Computed values

crystal	symmetry	system	functional	remark	result	experimental value
AgInSn	Ima2	-	DFT (PBEsol)	-	K$_{0}$ 68 GPa	-
monoclinic Bi$_{2}$Si$_{2}$O$_{7}$	C2/m, #12	phosphorus dopant on a silicon site	r2SCAN with HSE06 band edges	further charges may be stable	ZPL for capture of a valence-band hole (initial charge state 0) 2.73 eV; Franck–Condon relaxation energy on hole trapping by the 0 charge state 1.75 eV; mean phonon energy of the q → q + 1 hole-capture transition with q = 0 39 meV; lower bound on the Huang–Rhys factor S for hole capture in charge state 0 45.0; classical barrier ΔE$_{b}$ for non-radiative hole capture in the 0 charge state 0.14 eV; peak photon energy emitted if hole capture by the 0 charge state is radiative 0.98 eV	-
baddeleyite-type niobium oxynitride	P2$_{1}$/c, #14	holes	r2SCAN + SOC	-	thermopower at 900 K for a doping level of 1e+18 cm⁻³ 809 μV K⁻¹; thermopower at 900 K for a doping level of 1e+19 cm⁻³ 611 μV K⁻¹; thermopower at 900 K for a doping level of 1e+20 cm⁻³ 414 μV K⁻¹; thermopower at 900 K for a doping level of 1e+21 cm⁻³ 227 μV K⁻¹	-
body-centered cubic silver (001)	-	-	r2SCAN meta-GGA	-	work function Φ 4.02 eV	Ag (fcc, Fm-3m): work function 4.64 eV (single crystal, (001) face)
monoclinic PdAu$_{3}$In$_{2}$ (100)	C2/m, #12	thickness t = 17.8 Å	HSE06 hybrid DFT	-	DOS within ~0.2 eV of E$_{F}$ 0.267 states/eV per atom	-
monoclinic TlP$_{3}$O$_{9}$	Cc, #9	-	r2SCAN + SOC	-	E$_{g}$ (r2SCAN+SOC) 3.62 eV	-
hexagonal HfSn$_{2}$ (10$\bar{1}$1)	P6$_{2}$22, #180	-	r2SCAN meta-GGA	-	work function Φ 4.31 eV	-
orthorhombic HfPd$_{2}$Cu (100)	Pmmn, #59	thickness t = 4.5 Å	HSE06 hybrid DFT	-	DOS within ~0.2 eV of E$_{F}$ 0.348 states/eV per atom	-
triclinic Mg$_{4}$CoO$_{5}$	P$\bar{1}$, #2	-	r2SCAN+U	-	maximum spin moment within an atomic sphere 2.61 μ_B	-
trigonal Ca$_{2}$PtGa$_{6}$	P$\bar{3}$m1, #164	-	r2SCAN meta-GGA	-	K$_{0}$ 75 GPa	-
tetragonal Pd$_{4}$Au$_{3}$Al (100)	I4/mmm, #139	thickness t = 10.2 Å	r2SCAN meta-GGA	-	mean nearest-neighbour (NN) spacing 2.665 Å; geometric slab thickness excluding atomic radii 8.651 Å; smallest interatomic separation 2.575 Å	-
Ba6Pt3Sb	P21/m	-	HSE06 hybrid DFT	-	calculated band gap with SOC 0.00 eV	-
orthorhombic Ca$_{4}$Ga$_{3}$Ge	Pmm2, #25	-	r2SCAN meta-GGA	-	R(450 nm) 40 %; R(550 nm) 50 %; R(633 nm) 46 %; R(650 nm) 44 %	-
tetragonal Cu$_{2}$BeO$_{2}$	I4/mmm, #139	-	r2SCAN meta-GGA	-	electron Fröhlich coupling constant α 0.44; Fröhlich polaron binding energy for electrons 41.4 meV; effective mass of the large electron polaron 0.767 mₑ; Fröhlich coupling constant for holes 0.90; binding energy of the large hole polaron 86.3 meV; hole large-polaron effective mass 3.527 mₑ	-
tetragonal Zn$_{3}$MnFe$_{8}$O$_{16}$	P$\bar{4}$m2, #115	temp. 300 K	r2SCAN+U	-	median free path ℓ of the phonons that carry heat 170 nm; median velocity of the phonons responsible for heat conduction 3.7 km s⁻¹; median heat-carrier lifetime 32 ps	-
chalcopyrite copper aluminum diselenide	I$\bar{4}$2d, #122	palladium dopant on a copper site, 1-in-16 replacement	r2SCAN meta-GGA	-	total magnetic moment per cell 1 μ_B; maximum spin magnetic moment on a single atom 0.473 μ_B	-
orthorhombic ordered Sr$_{0.5}$Ca$_{0.5}$CO$_{3}$	Pmc2$_{1}$, #26	interstitial hydrogen atom, under the most favorable growth conditions for the defect	r2SCAN with HSE06 band edges	-	defect formation energy with E$_{F}$ halfway between the VBM and CBM 1.93 eV	-
monoclinic KAg(NO$_{3}$)$_{4}$	P2$_{1}$/c, #14	-	r2SCAN meta-GGA	-	average Bader charge of K 0.91 e; average Bader charge of Ag 1.26 e; average Bader charge of N 0.90 e; average Bader charge of O -0.48 e	-
tetragonal ordered Mg$_{0.25}$Zn$_{0.75}$S	I$\bar{4}$2m, #121	aluminum dopant on a magnesium site, under the most favorable growth conditions for the defect	r2SCAN with HSE06 band edges	-	defect formation energy at the valence band maximum (q = +1) -2.28 eV; defect formation energy at the valence band maximum (q = 0) 1.29 eV; defect formation energy at the valence band maximum (q = -1) 5.17 eV	-
monoclinic NaErO$_{2}$	C2/c, #15	carbon dopant on an oxygen site, Wyckoff position 8f (0.21, 0.44, 0.21)	r2SCAN with HSE06 band edges	-	N$_{unpaired}$ (q = +4) 0.00; N$_{unpaired}$ (q = +3) 1; N$_{unpaired}$ (q = +2) 0.00; N$_{unpaired}$ (q = 0) 2; N$_{unpaired}$ (q = -1) 1; N$_{unpaired}$ (q = -2) 0.00	-
K2CaYbSb2	P-4m2	-	r2SCAN+rVV10 shifted to the HSE06 gap	-	calculated onset–gap separation (E$_{onset}$ − E$_{gap}$) 0.08 eV; direct absorption edge (α = 10 μm⁻¹) 2.66 eV; direct absorption coefficient at 589 nm 7.3 per μm; photovoltaic efficiency limit of a 0.5 μm film from direct optical transitions 23.7 %	-
CaSc2In3	P2/m	-	r2SCAN meta-GGA	-	volume per atom 24.3 Å³ per atom	-
rhombohedral Ti$_{2}$V$_{5}$C$_{4}$N$_{3}$	R$\bar{3}$m, #166	-	r2SCAN meta-GGA	-	density 5.77 g/cm³; energy relative to competing phases 98 meV/atom; atomisation energy per atom 6.54 eV per atom; total density of states (TDOS) at E$_{F}$ 0.27 per eV per atom	-
monoclinic Ta$_{3}$NbPt	P2$_{1}$/m, #11	-	r2SCAN meta-GGA	-	hyperbolic spectral bandwidth Δ(ħω) 0.00 eV; average interband contribution to Im(ε) in the 800–2500 nm range 64	-
Ag2CdGeS2TeSe	P1	-	MS2	doubtful: it includes the strain energy of another functional's geometry	energy relative to the composition-weighted average of Ag$_{2}$CdGeS$_{2}$Te$_{2}$ and Ag$_{2}$CdGeS$_{2}$Se$_{2}$ in their C2 forms 2.794 meV/atom	-
tetragonal chromium nitride	I4$_{1}$md, #109	-	r2SCAN + SOC	-	m$_{L}$(Cr) with spins along the a direction -0.010 μ_B	-
rhombohedral NaIrS$_{2}$	R$\bar{3}$m, #166	-	PET-OMAD-S (machine-learned potential)	-	lowest zone-centre optic mode frequency (negative when imaginary) 123.0 1/cm; average lattice thermal conductivity at room temperature 11.77 W/m·K; κ$_{L}$ perpendicular to c at room temperature 16.98 W/m·K; c-axis component of the lattice thermal conductivity tensor at room temperature 1.350 W/m·K; average κ$_{L}$ at room temperature (isotopically pure) 11.83 W/m·K	-
TiRhAs	F-43m	-	PBEsol+DMFT	-	long-time d-shell moment in the paramagnet (maximum over sites) 0.006 μ_B; largest instantaneous d-shell magnetic moment 1.556 μ_B	-
hexagonal ScNi$_{5}$	P6/mmm, #191	-	r2SCAN meta-GGA	-	volume-normalised absorption cross-section of a small spherical particle in water over 400–700 nm 15 μm²/μm³; volume-normalised absorption cross-section of a small spherical particle in water over 700–1350 nm 4.1 μm²/μm³	-
Gd2Ge2O7	P-1	-	r2SCAN meta-GGA	-	E_above_hull 11 meV/atom; atomisation energy per atom 6.02 eV per atom; density 6.56 g/cm³	Gd2Ge2O7 (phase not stated): density 6.7 g/cm³
monoclinic Pt$_{2}$GeO$_{6}$	C2/m, #12	temp. 300 K	r2SCAN+rVV10	-	median group velocity of heat-carrying phonons along the direction of lowest thermal conductivity 1.3 km s⁻¹; median lifetime of phonons carrying heat along the worst-conducting direction 51 ps	-
C15 HfZn$_{2}$	-	-	rev-vdW-DF2	-	volume per atom 16.1 Å³ per atom	volume 16.34 Å³/atom (diffraction)